DFT results

At the r2SCAN meta-GGA level, MnPd4Pt [P2/m] shows an energy above the ground-state hull of 28 meV/atom, a cohesive energy per atom of 4.49 eV/atom, a density of states at the Fermi level of 1.14 per eV per atom, a γ_band of 16.14 mJ/(mol K²), a density ρ of 12.54 g/cm^3 and a ΔHf (incl. SOC) of -0.263 eV/atom.
At the r2SCAN, harmonic level, CdNa2O4Si [Pc] shows a vibrational zero-point energy at the r²SCAN level of 68.9 meV/atom and a S_vib(298 K, r2SCAN) of 171.2 J/(mol K).
According to r2SCAN meta-GGA, Sc4IrZn [F-43m] has an energy above the ground-state hull of 54 meV/atom, a cohesive energy per atom of 4.67 eV/atom, a density of states at the Fermi level of 0.89 per eV per atom, a γ_band of 12.54 mJ/(mol K²), a density ρ of 5.94 g/cm^3 and a ΔHf (incl. SOC) of -0.548 eV/atom.
As measured, GeTe (R3m) has a heat capacity of 12.394 cal/(mol K) (298 K). According to r2SCAN+rVV10, alpha-GeTe [R3m] has a heat capacity at 50 K and constant volume of 25.6 J/(mol K), a heat capacity at 100 K and constant volume of 40.8 J/(mol K), a heat capacity at 200 K and constant volume of 47.4 J/(mol K), a heat capacity at 298 K and constant volume of 48.6 J/(mol K), a heat capacity at 600 K and constant volume of 49.6 J/(mol K) and a heat capacity at 1000 K and constant volume of 49.8 J/(mol K).
At the r2SCAN meta-GGA level, Al5Fe6V [C2/m] shows an energy above the ground-state hull of 72 meV/atom, a cohesive energy per atom of 4.40 eV/atom, a density of states at the Fermi level of 0.43 per eV per atom, a γ_band of 12.1 mJ/(mol K²) and a density ρ of 5.93 g/cm^3.
At the r2SCAN+rVV10 level, non-crystalline (In2O3)0.73(Ga2O3)0.27 (remark: a learned potential made the glass) shows a phonon contribution to the entropy at 300 K of 2.63 k_B per atom and an energy of zero-point motion of 62.7 meV/atom.
In the lab, GeV3 (Pm-3n) shows a Sommerfeld coefficient of 32.32 mJ/(mol K²) (by relaxation calorimetry, on a polycrystal). According to PBEsol+DMFT, A15 GeV3 [Pm-3n] (-2.4% strain applied along the [110] axis) has an electronic specific heat coefficient of 19.168 mJ/(mol K²).
At the r2SCAN meta-GGA level, Nb4VSn2 [R-3m] shows an energy above the ground-state hull of 96 meV/atom, a cohesive energy per atom of 5.39 eV/atom, a density of states at the Fermi level of 0.55 per eV per atom, a γ_band of 9.03 mJ/(mol K²), a density ρ of 8.45 g/cm^3 and a ΔHf (incl. SOC) of -0.115 eV/atom.
According to r2SCAN+rVV10, quasi-harmonic to first order, at constant pressure, with the electrons' part, if any, InAlN2 [Pna21] has a CP (r²SCAN, T = 300 K) of 69.2 J/(mol K).
According to r2SCAN meta-GGA, Fe3MnPd12 [P4/mmm] has an energy above the ground-state hull of 2 meV/atom, a cohesive energy per atom of 4.36 eV/atom, a density of states at the Fermi level of 0.58 per eV per atom, a γ_band of 21.8 mJ/(mol K²) and a density ρ of 10.74 g/cm^3.
At the r2SCAN meta-GGA level, InMg2Pd4Sn [R-3m] shows an energy above the ground-state hull of 0.0 meV/atom, a cohesive energy per atom of 3.87 eV/atom, a density of states at the Fermi level of 0.32 per eV per atom, a γ_band of 6.08 mJ/(mol K²), a density ρ of 8.82 g/cm^3 and a ΔHf (incl. SOC) of -0.682 eV/atom.
According to r2SCAN meta-GGA, AgBa2Zn3 [Cm] has an energy above the ground-state hull of 41 meV/atom, a cohesive energy per atom of 2.10 eV/atom, a density of states at the Fermi level of 0.76 per eV per atom, a γ_band of 10.74 mJ/(mol K²) and a density ρ of 6.07 g/cm^3.
According to r2SCAN meta-GGA, AlAu4BaGa2 [R-3m] has an energy above the ground-state hull of 106 meV/atom, a cohesive energy per atom of 3.57 eV/atom, a density of states at the Fermi level of 0.28 per eV per atom, a γ_band of 5.36 mJ/(mol K²), a density ρ of 10.69 g/cm^3 and a ΔHf (incl. SOC) of -0.459 eV/atom.
According to r2SCAN meta-GGA, Hf4V2Al3C3 [C2/c] has an energy above the ground-state hull of 80 meV/atom, a cohesive energy per atom of 6.38 eV/atom, a density of states at the Fermi level of 0.34 per eV per atom, a γ_band of 9.7 mJ/(mol K²), a density ρ of 8.75 g/cm^3 and a ΔHf (incl. SOC) of -0.678 eV/atom.
At the PBEsol+DMFT level, C3MoSiTa [Cm] shows an electronic specific heat coefficient of 7.656 mJ/(mol K²).
According to DFT (PBEsol), BiSO [I4/mmm] has an entropy at 298.15 K of 92.34 J/(mol K).
At the r2SCAN meta-GGA level, O3-NaO2Rh shows a heat capacity at 50 K and constant volume of 6.4 J/(mol K), a heat capacity at 100 K and constant volume of 26.8 J/(mol K), a heat capacity at 200 K and constant volume of 60.0 J/(mol K), a heat capacity at 298 K and constant volume of 77.2 J/(mol K), a heat capacity at 600 K and constant volume of 93.2 J/(mol K) and a heat capacity at 1000 K and constant volume of 97.2 J/(mol K).
According to DFT (PBEsol), VW3 [P4/mmm] has a wavenumber of the lowest-lying optical phonon at the Brillouin zone centre (negative if imaginary) of 154.0 cm-1, an average linear thermal expansion coefficient at 300 K of 4.676 ppm/K, a Grüneisen γ(300 K) of 1.606, an isobaric heat capacity at 300 K of 94.64 J/(mol K) and an entropy at 298.15 K of 120.32 J/(mol K).
According to PBEsol+DMFT, GaN2NiZr4 [P-6m2] (+1.5% biaxial (0001) strain at constant perpendicular cell length) has an electronic specific heat coefficient of 19.624 mJ/(mol K²).
Experiment gives Pt (Fm-3m) a cohesive energy of 5.85 eV per atom (298 K), a Sommerfeld coefficient of 6.69 mJ/(mol K²) (low temperature) and a density of 21.45 g/cm³ (pure). According to r2SCAN meta-GGA, Pt [P6_3/mmc] has an energy above the ground-state hull of 35 meV/atom, a cohesive energy per atom of 5.65 eV/atom, a density of states at the Fermi level of 1.73 per eV per atom, a γ_band of 4.08 mJ/(mol K²), a density ρ of 21.12 g/cm^3 and a ΔHf (incl. SOC) of 0.030 eV/atom.
According to PBEsol+DMFT, LaNiSiN [P4/nmm] has an electronic specific heat coefficient of 4.432 mJ/(mol K²).
According to r2SCAN+rVV10, harmonic, at constant volume, CuAu-I ordered InGaAs2 [P-4m2] has a harmonic heat capacity CV at 298 K (r2SCAN) of 94.0 J/(mol K).
According to r2SCAN meta-GGA, CoInCrS3 [P21/m] has a S_vib at 50 K of 31.2 J/(mol K), a S_vib at 100 K of 72.6 J/(mol K), a S_vib at 200 K of 144.6 J/(mol K), a S_vib at 298 K of 196.8 J/(mol K), a S_vib at 600 K of 296.4 J/(mol K) and a S_vib at 1000 K of 371.4 J/(mol K).
At the r2SCAN meta-GGA level, Cu2Ti [Cmcm] shows an energy above the ground-state hull of 0.0 meV/atom, a cohesive energy per atom of 4.29 eV/atom, a density of states at the Fermi level of 0.30 per eV per atom, a γ_band of 2.10 mJ/(mol K²) and a density ρ of 7.39 g/cm^3.
According to DFT (PBEsol), BAlN2 [R3m] has an entropy at 298.15 K of 30.456 J/(mol K).
In experiments on BaP2Rh2 (I4/mmm), the Sommerfeld coefficient is 9.2 mJ/(mol K²) (from 0.5 to 1.0 K, by heat capacity, on single crystals). According to r2SCAN meta-GGA, BaP2Rh2 [C2/c] has an energy above the ground-state hull of 12 meV/atom, a cohesive energy per atom of 5.03 eV/atom, a density of states at the Fermi level of 0.35 per eV per atom, a γ_band of 4.15 mJ/(mol K²) and a density ρ of 6.76 g/cm^3.
According to r2SCAN meta-GGA, CaCu4Ga [P-6m2] has an energy above the ground-state hull of 0.0 meV/atom, a cohesive energy per atom of 3.63 eV/atom, a density of states at the Fermi level of 0.34 per eV per atom, a γ_band of 4.86 mJ/(mol K²) and a density ρ of 6.58 g/cm^3.
According to PBEsol+DMFT, Cu2Ru3W [P4/mmm] has an electronic specific heat coefficient of 25.470 mJ/(mol K²).
According to PBEsol+DMFT, the (100) surface of NbW4 [C2/m] (6.5 Å film) has an electronic specific heat coefficient of 13.655 mJ/(mol K²).
According to r2SCAN meta-GGA, a-Zr50Cu50 (at.%) (remark: a learned potential made the glass) has a phonon contribution to the entropy at 300 K of 4.47 k_B per atom and an energy of zero-point motion of 26.8 meV/atom.
At the PBEsol+DMFT level, Co7Ni2(0001) [P-31m] (d_slab = 12.0 Å) shows an electronic specific heat coefficient of 180.72 mJ/(mol K²).
At the r2SCAN meta-GGA level, L21 Cu2InLa shows a specific heat capacity at 300 K of 0.273 J g⁻¹ K⁻¹ and a molar electronic heat capacity Ce of 1.2 J/(mol K).